Simulation summary

1. tetragonal MgPdAu6 in I4/mmm, -1.6% (001) biaxial strain: EAM (force field) energy relative to the unstrained cell 2.376 meV/atom, mean in-plane stress, positive in tension -1.482 GPa
2. orthorhombic Mg2InNbN4 in Pmn21: r2SCAN refractive indices for light polarised (along a) 2.405, refractive indices for light polarised (along b) 2.205, refractive indices for light polarised (along c) 2.386
3. orthorhombic CsPr(SO4)2 in Pnna, at T = 300 K: r2SCAN lattice thermal conductivity (a) 0.96 W/(m K), lattice thermal conductivity (b) 0.49 W/(m K), lattice thermal conductivity (c) 1.2 W/(m K)
4. LaAuZnGa2 in I-4m2: r2SCAN formation energy -0.67 eV/atom
5. orthorhombic Rb2TaI2Br4 in Fmmm: r²SCAN+rVV10 mean Bader charge (Rb) 0.86 e, mean Bader charge (Ta) 1.96 e, mean Bader charge (I) -0.58 e, mean Bader charge (Br) -0.63 e
6. monoclinic Ag2TeSeS2 in Cc: r²SCAN and r²SCAN+rVV10 highest polar longitudinal frequency 353 cm-1
7. FrTiTe2 in C2/c: HSE06 computed least direct gap 2.00 eV, computed band gap with spin-orbit coupling 1.87 eV
8. hexagonal Ba4RhAuZn2 in P-6m2, (0001) face, Ba termination above RhZn: r²SCAN+rVV10 work function 2.49 eV
9. Na4GeSe4·14H2O in C2: r²SCAN+rVV10 elastic constant (C11) 33.9 GPa, elastic constant (C12) 16.3 GPa, elastic constant (C13) 18.0 GPa, elastic constant (C22) 37.1 GPa, elastic constant (C23) 15.7 GPa, elastic constant (C33) 34.0 GPa
10. orthorhombic Sr2RhIrIn4 in Amm2: r2SCAN electrons per atom (filled shells, In 5p) 2.2, band centre from the Fermi level (filled shells, In 5p) -2.61 eV
11. monoclinic BaAu2As2 in C2/m: r2SCAN unscreened plasma energy of free electrons 3.24 eV, least unscreened plasma energy over polarisations 2.60 eV, lowest plasmon 11.13 eV, sunlight absorbed by an opaque piece 53 %, daylight through a 10 nm film 37 %, width of hyperbolic range 0.00 eV
12. Sr2CoMnO6 in I4/mmm: r²SCAN+U permittivity at 633 nm (ε1) 5.7, permittivity at 633 nm (ε2) 5.8
13. Ti6PdSb in Pm-3: MACE-MPA-0 (machine-learned potential) longitudinal speed of sound in a polycrystal 5.870 km/s, transverse speed of sound in a polycrystal 2.899 km/s, elastic Debye temperature 378.6 K
14. B1 MgS, Zn atom occupying a Mg lattice site: r²SCAN with HSE06 band edges zero phonon line (electron capture at charge +1) 3.65 eV
15. rhombohedral CaSnO3 in R-3, -3% (0001) biaxial strain: CHGNet 0.3.0 (machine-learned potential) volume 13.4 Å³/atom [experiment: unstrained CaSnO3 (R-3): volume 13.29 Å³/atom (diffraction)]
16. rhombohedral Bi6TeO12 in R-3, Sn atom occupying a Bi lattice site, at the chemical potential limit most favorable to the defect: r²SCAN+rVV10 with HSE06 band edges formation energy with Fermi level at valence band top (charge +1) -0.22 eV, formation energy with Fermi level at valence band top (charge 0) 2.33 eV, formation energy with Fermi level at valence band top (charge -1) 4.30 eV